| Compound | Space group | System | Method | Theoretical band gap [eV] | experimental value |
|---|---|---|---|---|---|
| brucite (MgH2O2) | - | under 3 GPa pressure | r²SCAN+D3(BJ) | 5.65 | - |
| A-type Sc2O3 | - | - | HSE06 | 5.15 | Sc2O3 (Ia-3): band gap = 5.7 eV |
| PaURh2 | F-43m | - | r2SCAN | 0.00 | - |
| La2NiPt | Amm2 | - | r2SCAN | 0.00 | - |
| NaOH·3H2O | Pc | - | r2SCAN | 5.13 | - |
| ordered MgTe0.25Se0.75 | Cm | - | PBEsol | 1.95 | - |
| EuAu2InO4 | P2/m | - | r2SCAN | 0.00 | - |
| rucklidgeite (PbBi2Te4) | R-3m | - | optB86b-vdW | 0.42 | band gap = 0.23 eV (an indirect gap, at 17 K, by angle-resolved photoemission, on a single crystal) |
| BeZnS2 | P3m1 | - | HSE06@PBE | 4.22 | - |
| TlC2N3 | Cmcm | - | HSE06 | 3.40 | - |
| Au3Pd | Pm-3m | using the Au3Cu cell parameters | PBE | 0.00 | - |
| PtCdSn | F-43m | - | r²SCAN+rVV10 | 0.00 | - |
| BaNbN2 | P4/nmm | - | r2SCAN | 0.00 | - |
| CdCl2 | P6_3mc | - | r²SCAN+rVV10 | 4.20 | CdCl2 (R-3m): band gap = 6.4 eV (single crystal, near-normal-incidence reflectance) |
| BiSbO2I2 | Pmma | - | HSE06 | 1.99 | - |
| stishovite (SiO2) | P42/mnm | - | LDA | 5.14 | optical gap = 8.75 eV (single crystal, 290 K, optical absorption threshold) |
| rock-salt ZrC | Fm-3m | at 16 GPa | PBE | 0.00 | - |
| Cu3Sn | P6_3/mmc | - | PBEsol | 0.00 | Cu3Sn (phase not stated): band gap = 0 eV (a metal, no gap) |
| SnSiO4 | I41/a | - | DD-r²SCANH with spin-orbit coupling | 5.18 | - |
| NbSeTe | P6_3mc | - | SCAN | 0.00 | - |
| K4Li4TeS3 | I4mm | - | PBEsol | 2.80 | - |
| CsScS3 | P2_1/c | - | HSE06 | 3.23 | - |
| InGa2P3 | P3m1 | -2% [0001] uniaxial strain | revPBE+D3(BJ)+SOC | 1.09 | - |
| CdMg2N2 | P-3m1 | - | MS2 | 0.54 | - |